r2SCAN meta-GGA predicts that LaPd₂Si₃ (I4/mmm, #139) has a Fermi-level DOS projected onto La 5d orbitals (per eV per La atom) of 0.76, a Fermi-level DOS projected onto La 4f orbitals (per eV per La atom) of 0.097, a Fermi-level DOS projected onto Pd 4d orbitals (per eV per Pd atom) of 0.27 and a Fermi-level DOS projected onto Si 3p orbitals (per eV per Si atom) of 0.38.
r2SCAN meta-GGA predicts that A15 Zr₃Sn has a net magnetic moment μ of 0.25 Bohr magnetons per atom.
SevenNet-0 (machine-learned potential) predicts that Ga₂Al₃P₄As (Imm2, #44) has a G_VRH of 31.26 GPa, a Hill-averaged Young's modulus of 82.61 GPa, a Poisson's ratio νH in the Hill approximation of 0.321, a HV (empirical estimate) of 4.721 GPa, a vL (polycrystal) of 6.032 km/s and a transverse wave speed cT in a polycrystalline solid of 3.096 km/s.
r2SCAN, against HSE06's band edges predicts that Cd on In's site in InAl3As4 (P-43m) has an acceptor CTL w.r.t. VBM of 0.18 eV and a depth of the deepest CTL from the closest band edge of 0.18 eV.
r2SCAN+rVV10 predicts that La₄AuAsSe₂ (P2/m, #10) has a CIE 1976 lightness of 52, a CIELAB a* of -1, a yellowness (b*) of -8 and a C* of 8.
r2SCAN meta-GGA predicts that Sc6GaP2 (Immm) has a Fermi-level DOS projected onto Sc 3d orbitals (per eV per Sc atom) of 0.82, a Fermi-level DOS projected onto Ga 4s orbitals (per eV per Ga atom) of 0.010, a Fermi-level DOS projected onto Ga 4p orbitals (per eV per Ga atom) of 0.068 and a Fermi-level DOS projected onto P 3p orbitals (per eV per P atom) of 0.053.
r2SCAN meta-GGA gives Cs₂NaAsO₄ (P2₁/m, #11) an electron DOS effective mass of 0.42 mₑ, a conduction band effective density of states Nc at 300 K of 6.8e+18 cm⁻³, an energy difference between the first and second conduction bands of 1.29 eV, an effective mass of holes of 7.4 mₑ, a mdh* of 11 mₑ and a NV (300 K) of 9.1e+20 cm⁻³.
r2SCAN and r2SCAN+rVV10 predicts that AgC₄N₃ (Ima2, #46) (remark: signs depend on the cell's orientation) has an electronic contribution to the electro-optic coefficient r23 of -0.70 pm/V, an electronic contribution to the electro-optic coefficient r33 of -0.13 pm/V, an electronic contribution to the electro-optic coefficient r13 of 0.33 pm/V, an electronic contribution to the electro-optic coefficient r42 of -0.51 pm/V and an electronic contribution to the electro-optic coefficient r51 of 0.36 pm/V.
r2SCAN meta-GGA gives Cu₂MoBr₆ (C2/m, #12) a θCW of -20 K.
r2SCAN+rVV10 predicts that the (0 1 1) facet of BaTeSe₃ (Pnma, #62) (top layer half a plane of Te, then Se, from the bulk band edges) has a surface electron affinity χ of 3.97 eV.
r2SCAN meta-GGA gives Nb₄RhC₂ (Cmcm, #63) a CIE 1976 lightness of 78, a CIELAB a* of 2, a yellowness (b*) of 4 and a C* of 5.
r2SCAN meta-GGA gives Be₂SnGeP₄ (I4̄, #82) (temperature: 600 K) a phonon frequency below which 50% of the heat is carried of 68 cm^-1 and a phonon frequency below which 90% of the heat is carried of 130 cm^-1.
PBE0 predicts that monoclinic B₂S₃ (P2₁/c, #14) has an enthalpy of formation of -0.47 eV per atom. In experiments on B2S3 (P21/c), the formation enthalpy is -252.3 kJ/mol (monoclinic, 298 K).
r2SCAN meta-GGA predicts that a gold-for-silver substitution (Au_Ag) in TiMo₅IrAg (Pmm2, #25) (1/4 substitution) has a density of states within about 0.4 eV of the Fermi energy of 0.937 states/eV per atom.
r2SCAN meta-GGA gives Pb4LaSb3O13 (R3m) a hole eff. mass (ab plane) of 9.7 mₑ.
r2SCAN+rVV10 with HSE06 band edges predicts that InP has a p-type pinning level above the valence band edge of -0.44 eV and an n-type pinning energy below the conduction band minimum of -0.85 eV.
r2SCAN meta-GGA gives MgZr₂Pd₂ (P4/mbm, #127) a mean net atomic charge of Mg from Bader analysis of 1.35 e, a mean net atomic charge of Zr from Bader analysis of 1.44 e and a mean net atomic charge of Pd from Bader analysis of -2.12 e.
r2SCAN meta-GGA predicts that Na2GeS3 (P21/c) has a Na root mean square displacement (1D RMSD) at 0 K of 0.079 angstrom, a Ge root mean square displacement (1D RMSD) at 0 K of 0.044 angstrom and a S root mean square displacement (1D RMSD) at 0 K of 0.060 angstrom.
r2SCAN meta-GGA predicts that Sc2RuAu (P4/mmm) has a reflectivity for light of wavelength 450 nm of 43 %, a reflectivity for light of wavelength 550 nm of 39 %, a reflectivity for light of wavelength 633 nm of 49 % and a reflectivity for light of wavelength 650 nm of 51 %.
r2SCAN meta-GGA predicts that Er₃Cu₄Sn₄ (Immm, #71) has a volume-normalised absorption cross-section of a small spherical particle in water over 400–700 nm of 12 μm²/μm³ and a volume-normalised absorption cross-section of a small spherical particle in water over 700–1350 nm of 4.9 μm²/μm³.
r2SCAN meta-GGA predicts that Na₄Ce₃SnS₈ (R3̄m, #166) has a Fermi-level DOS projected onto Ce 5d orbitals (per eV per Ce atom) of 0.048, a Fermi-level DOS projected onto Ce 4f orbitals (per eV per Ce atom) of 4.79, a Fermi-level DOS projected onto Sn 5s orbitals (per eV per Sn atom) of 0.39, a Fermi-level DOS projected onto Sn 5p orbitals (per eV per Sn atom) of 0.005 and a Fermi-level DOS projected onto S 3p orbitals (per eV per S atom) of 0.086.
HSE06 hybrid DFT gives AuSb₃Se₃ (P2₁/m, #11) a calculated electronic band gap Eg with SOC included of 0.00 eV.
r2SCAN meta-GGA predicts that RhSn (P2₁3, #198) has a V/N of 17.1 Å³ per atom. When RhSn (P213) is measured, the volume is 16.92 Å³/atom (diffraction).
MEAM (force field) predicts that the (1 1 0) facet of Fe₅CoNi₄ (P4/mmm, #123) (3.5 Å thick film) has a surface formation energy of 2.05 J m⁻².